formula  space group  system  theory  remark  result  experiment
MnGeO2  P21  -  HSE06  -  sizes of the largest moments within atomic spheres (Mn) 4.03 μB  -
intermetallic RuPd₇Pt₄  P-3m1  -  r2SCAN  -  magnetic moment 0.18 μB/atom  -
LiCmSiO₄  P2₁/c  -  r2SCAN  -  energy above hull 3 meV/atom; cohesive energy 6.19 eV/atom; density 6.47 g/cm³; net moment 0.00 μB per formula unit; formation energy with spin-orbit coupling -3.123 eV/atom  -
hexagonal Sr(10-10)/cubic InP(110), fit 4  -  -  r²SCAN+rVV10  -  shortest distance across 2.89 Å; interface dipole -1.66 eV  -
NaSiBO4  P63  -  evGW0 from r²SCAN  -  least direct gap by evGW0 9.56 eV  -
potassium palladium sulfide K₂PdS₂  Cmc2₁  (010) facet, 17.2 Å thick film  PBEsol  -  surface electron affinity 2.89 eV  -
BiCu5S4  Pmmn  -  r²SCAN shifted to the HSE06 gap  -  refractive index at 589 nm (along a) 3.65; refractive index at 589 nm (along b) 3.92; refractive index at 589 nm (along c) 3.55  -
rubidium lithium mercury telluride RbLiHgTe₂  I-4m2  -  r²SCAN+rVV10  -  energy above hull 0.0 meV/atom; cohesive energy 2.52 eV/atom; density 5.77 g/cm³; formation energy with spin-orbit coupling -0.888 eV/atom  -
O₃Sb₂  Fd-3m  -  vdW-DF-cx  -  lattice constant a 11.055 Å  a = 11.152 Å (senarmontite, cubic, 299 K)
monoclinic GaTe  C2/m  substitutional I on the Te site, lattice site 4i, frac. coords [0.04, 0, 0.33]  HSE06  -  transition level above valence band (+1/-1) 1.43 eV; transition level below conduction band (+1/-1) 0.26 eV  -
BrGa₃Li₄O₁₂Si₃ sodalite  -  -  r2SCAN  -  elastic constant (C11) 88.0 GPa; elastic constant (C12) 44.8 GPa; elastic constant (C44) 40.1 GPa  -
CuAu-ordered CuInS2  P-4m2  -  WC  without LO-TO splitting  highest zone-center phonon 305 cm-1  CuInS2 (I-42d): highest zone-centre phonon = 328 cm⁻¹ (infrared spectroscopy)
vivianite-type Mg₃(PO₄)₂·8H₂O  -  -  r²SCAN+rVV10  -  bulk modulus 52 GPa  -
barium palladium silver antimonide Ba₂Pd₄AgSb₃  P-4m2  -  r2SCAN  -  density 8.13 g/cm³  -
amorphous Sn44In21Ga18Al17 oxide  -  -  r²SCAN+rVV10  a learned potential made the glass; this method failed its lab check; its conductivities tend to be low  Allen-Feldman thermal conductivity at 300 K 0.790 W/(m K); thermal diffusivity at 300 K 0.321 mm²/s  -
BaCoLa₈O₂₆Si₆  P1  -  r²SCAN+U  -  site moments (Co) 2.69 μB  -
cubic TiN(100)/cubic NdTe(100)  -  -  r²SCAN+rVV10  -  work of separation 0.79 J/m²; shortest distance across 2.51 Å; contact potential -0.28 eV  -
chromium tantalum fluoride CrTaF₆  I4/mmm  (101) facet, top layer 2 F, then F, from the bulk band edges  r2SCAN  -  surface electron affinity 4.23 eV  -
intermetallic Mg₃Cu₈Sn  R3m  -  r2SCAN  -  states at the Fermi level 0.38 per eV per atom  -
As₃Be₂Ge₂P  C2  substitutional Al on the Be site  r²SCAN with HSE06 band edges  -  transition level above valence band (+1/0) 1.29 eV; transition level below conduction band (+1/0) 0.04 eV  -
cadmium zinc selenide CdZnSe₂  P-4m2  -  r²SCAN+rVV10  -  percent change of axes for 1 percent of volume (a) 0.36; percent change of axes for 1 percent of volume (c) 0.28  -
Ag₂MnSe₄Si  I-42m  -  r²SCAN+rVV10  -  Neel temperature 10 K; mean field temperature 24 K; Curie Weiss temperature -37 K; magnon bandwidth 3.1 meV; fastest magnon speed 2.7 km/s  -
C20H20MnN2O8  P-1  -  r²SCAN+rVV10  -  nearest neighbours (H–O) 0.98 Å; nearest neighbours (H–C) 1.08 Å; nearest neighbours (C–O) 1.24 Å; nearest neighbours (N–C) 1.34 Å; nearest neighbours (C–C) 1.38 Å; nearest neighbours (Mn–O) 2.16 Å  -
C₂₀H₂₄N₄O₈  P-1  -  r²SCAN+rVV10  -  mean Bader basin volume (C) 8.9 Å³; mean Bader basin volume (H) 4.8 Å³; mean Bader basin volume (O) 17.9 Å³; mean Bader basin volume (N) 14.2 Å³  -
intermetallic Ca₃Au₄Zn₂Sn₂  P-3m1  -  r2SCAN  -  interband ε2 (0.5 eV) 23; interband ε2 (0.75 eV) 17; interband ε2 (1 eV) 21; interband ε2 (1.25 eV) 27; interband ε2 (1.5 eV) 24; interband ε2 (2 eV) 13  -
cesium rubidium bismuth chloride CsRb₂Bi₂Cl₉  P-3m1  -  r²SCAN+rVV10 shifted to the HSE06 gap  -  onset of direct absorption at 1 per μm 3.85 eV; calculated onset above band gap 0.04 eV; onset of direct absorption at 10 per μm 4.14 eV; direct absorption at 589 nm 0.00 per μm; efficiency of an ideal solar cell 0.5 μm thick by direct absorption 0.2 %  -
technetium iron silicide Tc₂FeSi  Fm-3m  -  r2SCAN  -  formation energy -0.33 eV/atom  -
intermetallic Ca₂PtNi₃  R-3m  -  PBEsol  -  elastic constant C33 206.7 GPa; elastic constant C44 54.38 GPa; Poisson's ratio (Hill average) 0.302; longitudinal speed of sound in a polycrystal 4.867 km/s; transverse speed of sound in a polycrystal 2.592 km/s; elastic Debye temperature 345.1 K  -
intermetallic Ba₂Pt₄ZnIn₃  P-4m2  -  r2SCAN  -  plasma frequency 4.44 eV; rms Fermi velocity 6.17 ×10⁵ m/s; resistivity times mean free path 16.2 ×10⁻¹⁶ Ω m²; lowest plasma frequency 3.19 eV; highest plasma frequency 4.95 eV; resistivity times mean free path along best axis 13.0 ×10⁻¹⁶ Ω m²  -
yttrium gallium lead silicide YGaPbSi  P4/mmm  -  LDA  doubtful: it includes the strain energy of another functional's geometry  formation energy -0.39 eV/atom  -
intermetallic ZrRhIn₅  P4/mmm  -  r2SCAN  -  bulk modulus 94 GPa  -
lanthanum zinc gallium oxide La₄ZnGaO  Cmcm  -  r2SCAN  -  states at the Fermi level per eV per atom of its element (La 5d) 0.93; states at the Fermi level per eV per atom of its element (La 4f) 0.16; states at the Fermi level per eV per atom of its element (Zn 3d) 0.012; states at the Fermi level per eV per atom of its element (Ga 4s) 0.015; states at the Fermi level per eV per atom of its element (Ga 4p) 0.29; states at the Fermi level per eV per atom of its element (O 2p) 0.028  -